{"compound": "CsTa3Te3", "space_group": "P2_1/m", "method": "DFT (LDA)", "V/N [A^3/atom]": 28.8}
{"compound": "Pd2Hg", "space_group": "Pnma", "method": "r2SCAN+rVV10", "V/N [A^3/atom]": 16.3}
{"compound": "NaNiBe12", "space_group": "Fm-3c", "method": "r2SCAN+rVV10", "V/N [A^3/atom]": 9.9}
{"compound": "YPtP", "space_group": "F-43m", "method": "DFT-r2SCAN", "V/N [A^3/atom]": 20.6}
{"compound": "RbLu2ScO5", "space_group": "P-6m2", "method": "r2SCAN+rVV10", "V/N [A^3/atom]": 14.4}
{"compound": "MgGeN2", "space_group": "R3m", "system": "+0.75% (0001) biaxial strain", "method": "optB88-vdW", "V/N [A^3/atom]": 12.7}
{"compound": "zinc-blende BP", "space_group": "F-43m", "system": "+1.6% uniaxial strain along [001]", "method": "DFT-r2SCAN", "V/N [A^3/atom]": 11.8, "measured": "unstrained BP (F-43m): volume 11.68 Å³/atom (diffraction)"}
{"compound": "PClF2", "space_group": "P21/c", "method": "r2SCAN+D4", "V/N [A^3/atom]": 20.0}
{"compound": "YZn", "space_group": "R-3m", "method": "PET-OMAD-S (machine-learned potential)", "V/N [A^3/atom]": 21.8, "measured": "YZn (Pm-3m): volume 22.90 Å³/atom (diffraction)"}
{"compound": "ZrSi2", "space_group": "Cmcm", "method": "DFT (LDA)", "V/N [A^3/atom]": 16.0, "measured": "volume 16.71 Å³/atom (diffraction)"}
{"compound": "CaPt5", "space_group": "P6/mmm", "method": "DFT-r2SCAN", "V/N [A^3/atom]": 18.1}
{"compound": "Li2CaMgCl6", "space_group": "C2/c", "method": "DFT-r2SCAN", "V/N [A^3/atom]": 23.4}
{"compound": "Ti2CGe MAX phase", "space_group": "P6_3/mmc", "method": "DFT-PBE", "V/N [A^3/atom]": 13.5}
{"compound": "HgIn2Te2", "space_group": "R-3m", "method": "r2SCAN+rVV10", "V/N [A^3/atom]": 36.9}
{"compound": "Ca3AsCl3", "space_group": "Pm-3m", "method": "PET-MAD-S 1.6 (machine-learned potential)", "V/N [A^3/atom]": 27.1}
{"compound": "Ra3BaO4", "space_group": "P-6m2", "method": "DFT-r2SCAN", "V/N [A^3/atom]": 22.6}
{"compound": "WTaNb2C4", "space_group": "P4/mmm", "method": "MACE-MPA-0 (machine-learned potential)", "V/N [A^3/atom]": 11.1}
{"compound": "Li3OsO4", "space_group": "P2/c", "method": "DFT-r2SCAN", "V/N [A^3/atom]": 9.0}
{"compound": "LiMgAs", "space_group": "F-43m", "method": "PET-OMat-S (machine-learned potential)", "V/N [A^3/atom]": 19.9}
{"compound": "B32 LiGa", "method": "DFT-PBEsol", "V/N [A^3/atom]": 14.6, "measured": "volume 14.67 Å³/atom (diffraction)"}
{"compound": "CdIn4Sb4Se", "space_group": "R3m", "method": "r2SCAN+rVV10", "V/N [A^3/atom]": 33.5}
{"compound": "HfAu4", "space_group": "C2/c", "method": "DFT-r2SCAN", "V/N [A^3/atom]": 17.9}
{"compound": "La2Ni3", "space_group": "Cmce", "method": "DFT-r2SCAN", "V/N [A^3/atom]": 18.9, "measured": "volume 19.68 Å³/atom (diffraction)"}
{"compound": "CsTaSe3", "space_group": "Cmc2_1", "method": "r2SCAN+rVV10", "V/N [A^3/atom]": 30.2}